Calculated properties

r2SCAN meta-GGA predicts that α-zirconium (no spin) has a V/N of 24 Å³/atom. Measurements on Zr (P63/mmc) find a volume of 23.28 Å³/atom (diffraction). isotropic Eliashberg theory in r2SCAN gives ScZr6N8 (#225) a superconducting critical temperature Tc from the isotropic Eliashberg equations of 1.9 K.